First-principles data

When Li2Au6In (space group P42/mnm) is calculated with r²SCAN, the volume per atom is 17 Å3/atom. We ran r²SCAN on orthorhombic TaCrGe (space group Pnma) and found that its volume per atom is 15 Å3/atom. When Ti2Ag (space group Fmmm) is calculated with r²SCAN, the volume per atom is 17 Å3/atom. When Sc3Co2Ru (space group P4/mmm) is calculated with r²SCAN, the volume per atom is 16 Å3/atom. When Rh2Pd (space group P-3m1) is calculated with r²SCAN, the volume per atom is 14 Å3/atom. We ran GGA-PBEsol on cubic garnet Li3Nd3Te2O12 and found that its volume per atom is 12 Å3/atom. We ran PBEsol0 on trigonal Sc6AsN5 (space group P31m) and found that its volume per atom is 15 Å3/atom. We ran r²SCAN on trigonal Zr3C (space group P3m1) and found that its volume per atom is 19 Å3/atom. We ran HSE on chalcopyrite CdSiAs2 (space group I-42d) and found that its volume per atom is 24 Å3/atom. We ran r²SCAN on Tb(SO4)(OH) (space group P21/c) and found that its volume per atom is 11 Å3/atom. Experimentally, it has a volume of 11.14 Å³/atom (100 K, diffraction). When ScMg (space group P4/nmm) is calculated with r²SCAN, the volume per atom is 24 Å3/atom. When half-Heusler TiIrSb (space group F-43m) is calculated with PET-OMAD-S (machine-learned potential), the volume per atom is 19 Å3/atom. When hexagonal CeZnCd (space group P6_3/mmc) is calculated with GGA-PBEsol, the volume per atom is 21 Å3/atom. When orthorhombic CaCdTi4O8 (space group Amm2) is calculated with MACE-MPA-0 (machine-learned potential), the volume per atom is 11 Å3/atom. We ran r2SCAN+rVV10 on trigonal GdCuBr (space group P-3m1) and found that its volume per atom is 25 Å3/atom. When InMo2N3 (space group P-3m1) is calculated with r²SCAN, the volume per atom is 12 Å3/atom. When cubic MgScPdIn (space group F-43m) is calculated with rSCAN, the volume per atom is 19 Å3/atom. We ran GGA-PBEsol on tetragonal HfZrAg (space group I4mm) and found that its volume per atom is 20 Å3/atom. When G-phase Hf6Co16Ge7 is calculated with r²SCAN, the volume per atom is 13 Å3/atom. We ran HSE on tetragonal YCoAl5 (space group P4/mmm) (uniaxial [100] strain of +2%) and found that its volume per atom is 17 Å3/atom. When cubic Lu4Ru7Ge6 (space group Im-3m) is calculated with r²SCAN, the volume per atom is 16 Å3/atom. In the lab, it shows a volume of 16.45 Å³/atom (diffraction). We ran r²SCAN on trigonal Cs3LaU2O9 (space group P-3m1) and found that its volume per atom is 18 Å3/atom. When Cu3GaO6 (space group Cmmm) is calculated with r²SCAN, the volume per atom is 10 Å3/atom. We ran r²SCAN on MgPtNbO6 (space group P42nm) and found that its volume per atom is 11 Å3/atom. We ran r²SCAN on monoclinic SrZnCmRuO6 (space group Pc) and found that its volume per atom is 12 Å3/atom. When hexagonal Sc2PbB (space group P6_3/mmc) is calculated with GGA-PBEsol, the volume per atom is 20 Å3/atom. We ran r2SCAN+rVV10 on monoclinic AuAlTe (space group C2/m) and found that its volume per atom is 24 Å3/atom. When monoclinic YAg2SnCl8 (space group P2/m) is calculated with r2SCAN+rVV10, the volume per atom is 26 Å3/atom. When orthorhombic Mg14MnCrO16 (space group Pmmm) is calculated with r2SCAN+U, the volume per atom is 10 Å3/atom. We ran r²SCAN on monoclinic Fe3Si4 (space group C2/m) (ferromagnetic order) and found that its volume per atom is 13 Å3/atom. We ran r²SCAN on trigonal Pb2CdS2Se (space group P3m1) and found that its volume per atom is 25 Å3/atom. When Na3HCl2 (space group P-3m1) is calculated with PET-MAD-S 1.6+D3(BJ) (machine-learned potential), the volume per atom is 19 Å3/atom.